Simulation summary

Formula; Space group; System; Method; Result; experimental value
NaIr2Si2; I4/mmm; -; a learned potential, harmonic, on a structure that the potential relaxed and DFT didn't; "upper edge divided by lower edge of the lowest-frequency gap in the phonon spectrum computed with a machine-learning force field (1 without a gap) 1.06; zero-point energy from a machine-learned potential 44.3 meV/atom; vibrational entropy at 298 K from a machine-learning potential 134.0 J/(mol K)"; -
antifluorite Li2Se; Fm-3m; -; DFT-PBEsol; "minimum optical phonon frequency ω_min at the Γ point (imaginary modes negative) 288.0 cm⁻¹; average linear thermal expansion coefficient at 300 K 23.33 ppm/°C; mode-averaged Grüneisen parameter at T = 300 K 1.207; Cp at 300 K 66.75 J/(mol K); S at 298.15 K 75.00 J/(mol K)"; heat capacity 71.47 J/(mol K) (298.15 K), standard entropy 71.13 J/(mol K) (298.15 K)
LuPdZn; P-62m; -; a learned potential, harmonic, on a structure that the potential relaxed and DFT didn't; "upper edge divided by lower edge of the lowest-frequency gap in the phonon spectrum computed with a machine-learning force field (1 without a gap) 1.05; zero-point energy from a machine-learned potential 21.2 meV/atom; vibrational entropy at 298 K from a machine-learning potential 126.0 J/(mol K)"; -
B1 MgSe; -; -; DFT-PBEsol; "average linear thermal expansion coefficient at 300 K 16.77 ppm/°C; mode-averaged Grüneisen parameter at T = 300 K 1.707; Cp at 300 K 48.24 J/(mol K); S at 298.15 K 66.22 J/(mol K)"; heat capacity 47.98 J/(mol K) (rock salt, 298 K), standard entropy 62.76 J/(mol K) (rock salt, 298 K)
D022 NbPd3; -; -; DFT-PBEsol; S at 298.15 K 135.88 J/(mol K); -
Sr6GaGe; P-6; -; PBEsol, harmonic, at constant volume; isochoric heat capacity at T = 298 K from harmonic lattice dynamics (DFT-PBEsol) 196.0 J/(mol K); -
cubic AlN; F-43m; -; DFT-PBEsol; "average linear thermal expansion coefficient at 300 K 3.083 ppm/°C; mode-averaged Grüneisen parameter at T = 300 K 0.774; Cp at 300 K 30.58 J/(mol K); S at 298.15 K 20.62 J/(mol K)"; "AlN (P63mc): heat capacity 30.4 J/(mol K) (ceramic, 98-99.8% purity), standard entropy 20.17 J/(mol K) (298.15 K); AlN (hexagonal, P63mc): linear thermal expansion coefficient 4 10⁻⁶/K (single crystal, whisker)"
BiAl(BO3)2; R-3; -; PBEsol, harmonic; "top-to-bottom frequency ratio of the lowest-lying gap in the PBEsol phonon spectrum (1 when there is no gap) 1.09; phonon zero-point energy (ZPE) with the PBEsol functional 97.5 meV/atom; S_vib (298 K, PBEsol) 155 J/(mol K); isochoric heat capacity at T = 298 K from harmonic lattice dynamics (DFT-PBEsol) 157 J/(mol K)"; -
fluorite-type PtGa2; -; -; DFT-PBEsol; "minimum optical phonon frequency ω_min at the Γ point (imaginary modes negative) 166.8 cm⁻¹; average linear thermal expansion coefficient at 300 K 10.08 ppm/°C; mode-averaged Grüneisen parameter at T = 300 K 1.700; Cp at 300 K 73.89 J/(mol K); S at 298.15 K 118.47 J/(mol K)"; -
LiF; -; at p = 5 GPa; PET-OMAD-S (machine-learned potential); "average linear thermal expansion coefficient at 300 K 28.92 ppm/°C; mode-averaged Grüneisen parameter at T = 300 K 1.758; Cp at 300 K 41.06 J/(mol K); S at 298.15 K 32.48 J/(mol K)"; "LiF (Fm-3m) at ambient pressure: linear thermal expansion coefficient 34.4 10⁻⁶/K (300 K), heat capacity 41.6 J/(mol K) (298.15 K, evaluated compilation); LiF (cubic, Fm-3m) at ambient pressure: standard entropy 35.9 J/(mol K) (298 K); LiF (rock-salt, Fm-3m) at ambient pressure: Grüneisen parameter 1.64 (thermodynamic, from thermal expansion, compressibility and specific heat)"
Li2PtIn; F-43m; -; PET-OMAD-S (machine-learned potential); "minimum optical phonon frequency ω_min at the Γ point (imaginary modes negative) 134.7 cm⁻¹; average linear thermal expansion coefficient at 300 K 16.36 ppm/°C; mode-averaged Grüneisen parameter at T = 300 K 1.602; Cp at 300 K 91.84 J/(mol K); S at 298.15 K 128.24 J/(mol K)"; -
ErYbMg2; P4/mmm; -; PBEsol, quasi-harmonic to first order, at constant pressure, with the electrons' part, if any; molar heat capacity Cp at 300 K using the PBEsol functional 101.6 J/(mol K); -
A15 V3As; Pm-3n; -; DFT-PBEsol; "minimum optical phonon frequency ω_min at the Γ point (imaginary modes negative) 158.2 cm⁻¹; average linear thermal expansion coefficient at 300 K 7.440 ppm/°C; mode-averaged Grüneisen parameter at T = 300 K 1.647; Cp at 300 K 90.12 J/(mol K); S at 298.15 K 95.00 J/(mol K)"; -
Sc3BSe6; P63/m; element: B; a learned potential, harmonic, on a structure that the potential relaxed and DFT didn't; "upper edge divided by lower edge of the lowest-frequency gap in the phonon spectrum computed with a machine-learning force field (1 without a gap) 1.18; zero-point energy from a machine-learned potential 38.4 meV/atom; vibrational entropy at 298 K from a machine-learning potential 329 J/(mol K); average vibrational frequency of B from a machine-learning potential 571 cm⁻¹; rms displacement of B along one axis at 298 K from a machine-learned potential 0.093 Å"; -
hexagonal Ag2O; -; -; DFT-PBEsol; "minimum optical phonon frequency ω_min at the Γ point (imaginary modes negative) 129.3 cm⁻¹; average linear thermal expansion coefficient at 300 K 17.61 ppm/°C; α⊥c(300 K) 19.93 ppm/°C; linear thermal expansivity along c at 300 K 12.97 ppm/°C; mode-averaged Grüneisen parameter at T = 300 K 2.155; Cp at 300 K 73.71 J/(mol K)"; Ag2O (cubic, Pn-3m): heat capacity 65.9 J/(mol K) (298.15 K)
L10 CuPd; P4/mmm; -; DFT-PBEsol; "average linear thermal expansion coefficient at 300 K 12.24 ppm/°C; mode-averaged Grüneisen parameter at T = 300 K 2.200; Cp at 300 K 49.36 J/(mol K); S at 298.15 K 69.60 J/(mol K)"; -
KPd2Br5; Fdd2; -; a learned potential, harmonic, on a structure that the potential relaxed and DFT didn't; "upper edge divided by lower edge of the lowest-frequency gap in the phonon spectrum computed with a machine-learning force field (1 without a gap) 1.08; zero-point energy from a machine-learned potential 23.7 meV/atom; vibrational entropy at 298 K from a machine-learning potential 344.0 J/(mol K)"; -
ThTiO4; I41/a; -; PBEsol, harmonic; "top-to-bottom frequency ratio of the lowest-lying gap in the PBEsol phonon spectrum (1 when there is no gap) 1.03; phonon zero-point energy (ZPE) with the PBEsol functional 63.3 meV/atom; S_vib (298 K, PBEsol) 126.0 J/(mol K)"; -
TiN; -; -; DFT-PBEsol; "average linear thermal expansion coefficient at 300 K 6.521 ppm/°C; mode-averaged Grüneisen parameter at T = 300 K 1.785; Cp at 300 K 37.22 J/(mol K); S at 298.15 K 29.38 J/(mol K)"; linear thermal expansion coefficient 9.35 10⁻⁶/K (298 to 1373 K), heat capacity 37.1 J/(mol K) (B1, 298.15 K), standard entropy 30.3 J/(mol K) (B1, 298.15 K)
Cd4Te3Se; Cm; -; PET-OMAD-S (machine-learned potential); "average linear thermal expansion coefficient at 300 K 4.535 ppm/°C; mode-averaged Grüneisen parameter at T = 300 K 0.466; Cp at 300 K 194.72 J/(mol K); S at 298.15 K 376.24 J/(mol K)"; -
AlBN2; R3m; -; DFT-PBEsol; "minimum optical phonon frequency ω_min at the Γ point (imaginary modes negative) 300.7 cm⁻¹; average linear thermal expansion coefficient at 300 K 4.827 ppm/°C; α⊥c(300 K) 6.999 ppm/°C; linear thermal expansivity along c at 300 K 0.483 ppm/°C; mode-averaged Grüneisen parameter at T = 300 K 1.362; Cp at 300 K 53.04 J/(mol K)"; -
NaCl-type LaP; -; -; PET-OMAD-S (machine-learned potential); "average linear thermal expansion coefficient at 300 K 16.73 ppm/°C; mode-averaged Grüneisen parameter at T = 300 K 2.297; Cp at 300 K 49.58 J/(mol K); S at 298.15 K 77.02 J/(mol K)"; heat capacity 44.36 J/(mol K) (single crystal, 300 K, relaxation calorimetry)
Pb4SeS3; Pm-3m; -; PET-OMAD-S (machine-learned potential); "average linear thermal expansion coefficient at 300 K 26.20 ppm/°C; mode-averaged Grüneisen parameter at T = 300 K 2.720; Cp at 300 K 207.28 J/(mol K); S at 298.15 K 385.44 J/(mol K)"; -
Cu3Mo2O9; P-1; -; harmonic phonons (r2SCAN, with PBEsol+U's Born charges); "ω_upper/ω_lower of the lowest phonon gap (r2SCAN, 1 if none) 1.02; highest r2SCAN phonon frequency 977 cm⁻¹; lowest zone-center optical phonon frequency from r2SCAN (imaginary modes shown as negative) 46 cm⁻¹; isochoric heat capacity at 298 K from r2SCAN harmonic lattice dynamics 263 J/(mol K)"; -